First-principles data

r2SCAN run on hexagonal F3TlV [P63mc] finished: calculated density = 6.16 g/cm^3, formation energy ΔE_cp relative to the most competing phases = 104 meV per atom, cohesive energy E_c = 4.44 eV per atom
optB86b-vdW run on monoclinic MoNbS4 [Pm] finished: calculated density = 4.78 g/cm^3, formation energy ΔE_cp relative to the most competing phases = 9 meV per atom, DOS at the Fermi level = 0.45 per eV per atom
r2SCAN+rVV10 run on melt-quenched amorphous 76.6ZnO-17SnO2-6.4Al2O3 (mol%) (remark: a learned potential made the glass) finished: mass density (ρ) = 5.488 g/cm^3, E = 104.993 GPa, mean cation coordination number = 4.493, average bond length = 1.982 Å, formation energy = -1.814 eV per atom
r2SCAN run on hexagonal Al2Cd3Sr [P6/mmm] finished: calculated density = 5.639 g/cm^3, mean nearest-neighbour distance = 2.940 Å, unit-cell edge length a = 6.042 Å, lattice parameter c = 4.459 Å, ⟨d_NN⟩ (Cd site, 8-fold coordination) = 2.926 Å
r2SCAN run on monoclinic N6Ti3W [Cm] finished: calculated density = 5.28 g/cm^3, cohesive energy E_c = 6.34 eV per atom, DOS at the Fermi level = 0.24 per eV per atom
PBE0 run on monoclinic AuHf7O32Sr16 [P2/m] finished: calculated density = 6.58 g/cm^3
r2SCAN+rVV10 run on orthorhombic CsKSb [Pnma] finished: calculated density = 3.86 g/cm^3, formation energy ΔE_cp relative to the most competing phases = 20 meV per atom, cohesive energy E_c = 2.08 eV per atom
r2SCAN+rVV10 run on melt-quenched amorphous 63SiO2-19TiO2-18BaO (mol%) (remark: a learned potential made the glass) finished: mass density (ρ) = 3.155 g/cm^3, E = 55.176 GPa, mean cation coordination number = 4.739, average bond length = 2.003 Å, formation energy = -3.103 eV per atom
r2SCAN run on orthorhombic B2FeHf2 [Cmmm] finished: calculated density = 11.7 g/cm^3
a learned potential run on amorphous Sb19Ga13Se68 finished: mass density (ρ) = 4.948 g/cm^3, atomic density = 34.688 atoms/nm³
r2SCAN run on hexagonal AuB2 [P6/mmm] finished: calculated density = 10.98 g/cm^3, mean nearest-neighbour distance = 2.067 Å, unit-cell edge length a = 2.995 Å, lattice parameter c = 4.253 Å, average distance between Au and its 12 nearest neighbours = 2.741 Å; vs observed: a = 3.14, c = 3.52 Å (diffraction)
r2SCAN+rVV10 run on Ag2GeTe2Se [Cmc21] finished: calculated density = 5.98 g/cm^3, formation energy ΔE_cp relative to the most competing phases = 44 meV per atom, cohesive energy E_c = 3.10 eV per atom
r2SCAN+rVV10 run on stannite copper cadmium tin sulfide [I-42m] finished: calculated density = 4.83 g/cm^3, cohesive energy E_c = 3.70 eV per atom; vs observed: density 4.75 g/cm³ (tetragonal, experimental)
r2SCAN run on tetragonal GeNbNi [P4/nmm] finished: calculated density = 8.719 g/cm^3, mean nearest-neighbour distance = 2.465 Å, unit-cell edge length a = 3.622 Å, lattice parameter c = 6.512 Å, ⟨d_NN⟩ (Nb site, 13-fold coordination) = 2.912 Å
a learned potential run on melt-quenched amorphous 96.9SiO2-3.1Ta2O5 (mol%) finished: mass density (ρ) = 2.472 g/cm^3, atomic density = 64.597 atoms/nm³, mean cation coordination number = 4.060
r2SCAN run on HfGe [Cmcm] finished: calculated density = 11.51 g/cm^3, cohesive energy E_c = 5.79 eV per atom, DOS at the Fermi level = 0.30 per eV per atom
r2SCAN run on triclinic MnPPd15S15 [P1] finished: calculated density = 6.44 g/cm^3, formation energy ΔE_cp relative to the most competing phases = 35 meV per atom, cohesive energy E_c = 3.99 eV per atom
r2SCAN run on thortveitite-type zinc pyrophosphate (remark: elastically unstable) finished: calculated density = 4.28 g/cm^3; vs observed: Zn2P2O7 (α, C2/c): density 4.13 g/cm³ (single crystal, X-ray density, X-ray diffraction)
r2SCAN+rVV10 run on amorphous Hf70Al24La6 oxide (remark: a learned potential made the glass) finished: mass density (ρ) = 7.994 g/cm^3, E = 146 GPa, mean cation coordination number = 6.03, average bond length = 2.083 Å, formation energy = -3.63 eV per atom
r2SCAN run on PbCdUO6 [Cmmm] finished: calculated density = 8.41 g/cm^3, formation energy ΔE_cp relative to the most competing phases = 34 meV per atom, cohesive energy E_c = 4.99 eV per atom
r2SCAN+rVV10 run on melt-quenched amorphous Ge13Sb7Se80 (remark: a learned potential made the glass) finished: mass density (ρ) = 4.40 g/cm^3
PBEsol run on Cu3VSe4 [Imm2] finished: calculated density = 5.804 g/cm^3, mean nearest-neighbour distance = 2.354 Å, unit-cell edge length a = 7.521 Å, lattice parameter b = 7.796 Å, lattice parameter c = 10.88 Å, mean first-shell distance ⟨R⟩ for the Cu site = 2.519 Å
r2SCAN run on SrIrSiN [P4/nmm] finished: calculated density = 7.89 g/cm^3, cohesive energy E_c = 5.76 eV per atom, DOS at the Fermi level = 0.096 per eV per atom
r2SCAN run on rhombohedral dibarium nitride [R-3m] finished: calculated density = 4.49 g/cm^3, cohesive energy E_c = 3.54 eV per atom, DOS at the Fermi level = 0.589 per eV per atom
r2SCAN run on BaTi2SnO6 [P4/mmm] finished: calculated density = 5.989 g/cm^3, mean nearest-neighbour distance = 2.133 Å, unit-cell edge length a = 3.963 Å, lattice parameter c = 7.907 Å, ⟨d_NN⟩ (Sn site, 12-fold coordination) = 2.779 Å
r2SCAN run on tetragonal BaSb2Ti2 [I4/mmm] finished: calculated density = 5.61 g/cm^3, formation energy ΔE_cp relative to the most competing phases = 52 meV per atom, cohesive energy E_c = 4.09 eV per atom, DOS at the Fermi level = 0.43 per eV per atom
r2SCAN run on Ga2SiAs [P-4m2] finished: calculated density = 4.51 g/cm^3, formation energy ΔE_cp relative to the most competing phases = 164 meV per atom, cohesive energy E_c = 3.37 eV per atom, DOS at the Fermi level = 0.30 per eV per atom
r2SCANh run on orthorhombic Bi16Mg7O48Sc [Fmmm] finished: calculated density = 7.88 g/cm^3, formation energy ΔE_cp relative to the most competing phases = 23 meV per atom
r2SCAN run on W6RuC7 [P-6] finished: calculated density = 14.81 g/cm^3, formation energy ΔE_cp relative to the most competing phases = 77 meV per atom, cohesive energy E_c = 7.75 eV per atom, DOS at the Fermi level = 0.26 per eV per atom
r2SCAN run on trigonal Pd4Pt5Sc5Sn4Zn [P3m1] finished: calculated density = 10.31 g/cm^3, formation energy ΔE_cp relative to the most competing phases = 80 meV per atom, cohesive energy E_c = 5.08 eV per atom, DOS at the Fermi level = 0.42 per eV per atom
r2SCAN run on Fe4Ni5 [I4/mmm] finished: calculated density = 8.60 g/cm^3, formation energy ΔE_cp relative to the most competing phases = 17 meV per atom, cohesive energy E_c = 4.75 eV per atom, DOS at the Fermi level = 0.61 per eV per atom
r2SCAN run on cubic Mn12N5Ti12 [F-43m] finished: calculated density = 5.86 g/cm^3, cohesive energy E_c = 4.83 eV per atom, DOS at the Fermi level = 0.66 per eV per atom